hexagonal Na3Sb: theory against experiment

Entropy at 300 K. In the lab it is 176.2 J/(mol K) (standard entropy, 298 K). Calculations give 170.4 J/(K mol Na3Sb) with GGA-PBEsol and 169.9 J/(K mol Na3Sb) with PET-OMAD-S (machine-learned potential).

Band gap. Measurements give 1.1 eV (hexagonal, n-type photocathode). Calculations give 0.88 eV with rSCAN, 0.99 eV with r²SCAN, 1.55 eV with PBE0, 0.43 eV with GGA-PBEsol, 0.50 eV with LDA, 0.99 eV with GW (G0W0@PBEsol), 0.40 eV with GGA-PBE, 1.41 eV with GW (G0W0@HSE06), 1.02 eV with GW (G0W0@PBE), 0.38 eV with RPBE, 1.26 eV with LAK, on the r²SCAN+rVV10 structure, 1.18 eV with DD-RSH-CAM with spin-orbit coupling, on the r²SCAN+rVV10 structure, 0.81 eV with r²SCAN, corrected for spin-orbit coupling and 0.80 eV with HSE06, corrected for spin-orbit coupling.

Lattice constant a. Measurements give 5.366 Å, 5.36 Å (α, hexagonal) and 5.355 Å (Na3As type). Calculations give 5.228 Å with revPBE+D3, 5.321 Å with r²SCAN, 5.455 Å with RPBE, 5.271 Å with OFR2, 5.178 Å with HSE06+D3, 5.213 Å with LDA, 5.417 Å with BLYP, 5.368 Å with B3LYP, 5.367 Å with GGA-PBE, 5.254 Å with PBE+D3, 5.377 Å with BEEF-vdW, 5.311 Å with GGA-PBEsol, 5.323 Å with optB88-vdW and 5.328 Å with r²SCANh.

Density. Measurements give 2.67 g/cm³ (Na3As type), 2.69 g/cm³ (Na3As type, X-ray density) and 2.68 g/cm³ (hexagonal, calculated from X-ray cell). Calculations give 2.746 g/cm³ with GGA-PBEsol, 2.731 g/cm³ with HSE, 2.727 g/cm³ with r²SCAN, 2.662 g/cm³ with GGA-PBE, 2.75 g/cm³ with r²SCAN+rVV10 and 2.72 g/cm³ with r²SCANh.